Computed values

Compound; Symmetry; System; Method; Remark; Calculated band gap [eV]; experiment
hexagonal Ni3Lu2Si; P63/mmc; -; DFT (PBE); -; 0.0; -
FeSi-type ruthenium monosilicide; P213; -; HSE06 hybrid DFT; doubtful: the step to a band edge, which was taken from another method's bands, may not hold here; 0.7; band gap 0.31 eV (activated resistivity)
cubic Bi3Ba4NaO12; Im-3m; -; HSE06 hybrid DFT; -; 2.1; -
trigonal Zn2CaP2; P-3m1; -; G0W0 with spin-orbit coupling; -; 1.7; -
tetragonal Nb2VCN2; I4/mmm; same cell size and shape as ZrNb2CN2; WC; -; 0.0; -
Ga6Al2TeSe7; P3m1; +1% biaxial strain in the (10-10) plane; HSE06@PBE; -; 1.1; -
Li2PbO3; C2/c; -; DFT (PBE); -; 1.1; -
cubic TaBa2TlO6; Fm-3m; -; DD-r2SCANH with spin-orbit coupling; -; 4.5; -
GaB3P4; P-43m; -; DFT (PBE); -; 0.4; -
cubic CuLi2Sb; F-43m; uniaxial strain ∥ [111]: +2%, transverse dimensions constant; GW (G0W0 from PBE); -; 0.7; -
tetragonal Ag4SbSe4Br; I-4; -; HSE06 hybrid DFT; -; 1.0; -
rhombohedral Sn3PtSiO4; R3m; -; HSE06 hybrid DFT; -; 0.8; -